| compound | space group | system | method | result | observed |
|---|---|---|---|---|---|
| Na2Lu3Te4O12I3 | P2/c, #13 | - | HSE06 | computed bandgap energy 3.06 eV | - |
| ordered Bi2Se1.5S1.5 | Pmc21, #26 | F replacing S, 2b lattice site, (x, y, z) = (0.5, 0.45, 0.27), growth limit where this defect forms most easily | r2SCAN+rVV10 with HSE06 band edges | energy of formation for net charge +1 with the electron chemical potential at the VBM -0.72 eV; energy of formation for net charge -1 with the electron chemical potential at the VBM 2.35 eV | - |
| C10H18Cl4CoN2O2 | P-1, #2 | - | r2SCAN+rVV10 | average QTAIM atomic volume of N 9.3 Å^3; average QTAIM atomic volume of H 4.7 Å^3; average QTAIM atomic volume of Co 12.5 Å^3; average QTAIM atomic volume of C 9.6 Å^3; average QTAIM atomic volume of O 17.1 Å^3; average QTAIM atomic volume of Cl 32.4 Å^3 | - |
| Rb5Sb2Br2 | Cmce, #64 | - | r2SCAN+rVV10 | computed bandgap energy 0.00 eV | - |
| Ta3LaSr3O12 | R3m, #160 | positive charge carriers (holes) | r2SCAN with spin–orbit coupling | Seebeck coefficient S at T = 900 K and doping concentration 1e+18 cm⁻³ 842 uV/K; Seebeck coefficient S at T = 900 K and doping concentration 1e+19 cm⁻³ 644 uV/K; Seebeck coefficient S at T = 900 K and doping concentration 1e+20 cm⁻³ 446 uV/K; Seebeck coefficient S at T = 900 K and doping concentration 1e+21 cm⁻³ 248 uV/K | - |
| NbTl3S4 | I-43m, #217 | - | r2SCAN and r2SCAN+rVV10 | largest ωLO among the polar modes 438 cm-1 | - |
| VTa5 | Cmmm, #65 | (010) in-plane biaxial strain of +0.75% | PBEsol+DMFT | largest persistent d-electron local moment in the paramagnet 0.557 Bohr magnetons; maximum instantaneous local moment of a d shell 1.941 Bohr magnetons; quasiparticle mass renormalisation 1.141 | - |
| Pt2Pd2Ca2As3 | I-4m2, #119 | - | r²SCAN | hyperbolic window width 0.14 eV; average interband contribution to Im(ε) in the 800–2500 nm range 22 | - |
| ordered Ti2Ga0.5Al0.5 | C2/m, #12 | - | r²SCAN | stiffness matrix element C11 181 GPa; stiffness matrix element C12 110 GPa; stiffness matrix element C13 65.7 GPa; stiffness matrix element C22 172 GPa; stiffness matrix element C23 98.1 GPa; stiffness matrix element C33 211 GPa | - |
| 6H-CdI2 | P-3m1, #164 | - | r2SCAN+rVV10 | mean atomic volume 35.9 Å³ per atom | CdI2 (P3m1): volume 35.47 Å³/atom (diffraction) |
| HfAsO4F | C2/m, #12 | conduction-band electrons | r2SCAN with spin–orbit coupling | Seebeck coefficient S at T = 900 K and doping concentration 1e+18 cm⁻³ -744 uV/K; Seebeck coefficient S at T = 900 K and doping concentration 1e+19 cm⁻³ -546 uV/K; Seebeck coefficient S at T = 900 K and doping concentration 1e+20 cm⁻³ -349 uV/K; Seebeck coefficient S at T = 900 K and doping concentration 1e+21 cm⁻³ -161 uV/K | - |
| ZnCN2 | R-3m | - | r²SCAN | constant-volume specific heat (Cv, 298 K) 0.641 kJ/(kg K) | - |
| Cu2PdO4 | P-1 | - | r²SCAN | electron effective mass mn* (density of states) 1.3 m0; conduction-band effective DOS at 300 K 3.9e+19 per cm³; energy distance to the next-lowest conduction band with the same spin orientation 0.65 eV; mh* 2.8 m0; effective hole mass for density of states calculations 3.4 m0; valence-band effective DOS at 300 K 1.6e+20 per cm³ | - |
| CuWTa2 | P4/mmm, #123 | - | r²SCAN | reflectivity at 450 nm 53 %; reflectivity at 550 nm 52 %; reflectivity at 633 nm 60 %; reflectivity at 650 nm 60 % | - |
| B3As2N | Cmc21, #36 | - | GGA-PBEsol | bulk modulus B 187 GPa | - |
| NiFe2W | I-4m2, #119 | - | r²SCAN | formation energy from the elements 0.14 eV/atom | - |